compound; symmetry; system; experiment; functional; remark; highest-frequency Γ mode without LO–TO splitting [cm^-1]
Al2NaSe3I; Cm; -; -; r²SCAN+rVV10; without LO-TO splitting; 411
Ag2CuAl; I-4m2; -; -; r2SCAN; without LO-TO splitting; 229
NiCo4Ru3; Amm2; -; -; SevenNet-l3i5 (machine-learned potential); without LO-TO splitting; 304
SnZrCo6Ge5; P-6m2; -; -; PET-OMat-S (machine-learned potential); without LO-TO splitting; 352
Zr3Ac2O9; Pmma; -; -; r2SCAN; without LO-TO splitting; 803
InSc2N3; I4/mmm; -; -; PBEsol; without LO-TO splitting; 571
ZnCaO2; I4_1/amd; -; -; PBEsol; without LO-TO splitting; 511
NbTiC2; P-3m1; -; -; PBEsol; without LO-TO splitting; 661
NaTlAl2Te4; I422; -; -; r²SCAN+rVV10; without LO-TO splitting; 343
cubic perovskite CaTlF3; -; -; -; r2SCAN; without LO-TO splitting; 424
hexagonal diamond Si; P6_3/mmc; applied [1-100]–[11-20] shear of +1.5%; unstrained Si (4-layer polytype, P63/mmc): highest zone-centre phonon = 516 cm⁻¹ (powder, Raman at room temperature); LAK; without LO-TO splitting; 526
α-Sn; Fd-3m; +1.5% biaxial strain in the (001) plane; Sn (diamond cubic (alpha-Sn), Fd-3m): highest zone-centre phonon = 198 cm⁻¹ (film, 300 K, Raman spectroscopy); PBE; without LO-TO splitting; 171
TiMo2; I4/mmm; on the lattice of WMo2; -; r2SCAN; without LO-TO splitting; 273
FeNbSb; F-43m; at a pressure of 6 GPa; -; PET-OMAD-S (machine-learned potential); without LO-TO splitting; 275
rock-salt LiCl; Fm-3m; -; LiCl (Fm-3m): highest zone-centre phonon = 201 cm⁻¹ (film, far-infrared transmission); PBEsol; without LO-TO splitting; 207
Al2GaPSb2; Cm; -; -; PET-MAD-S 1.6 (machine-learned potential); without LO-TO splitting; 400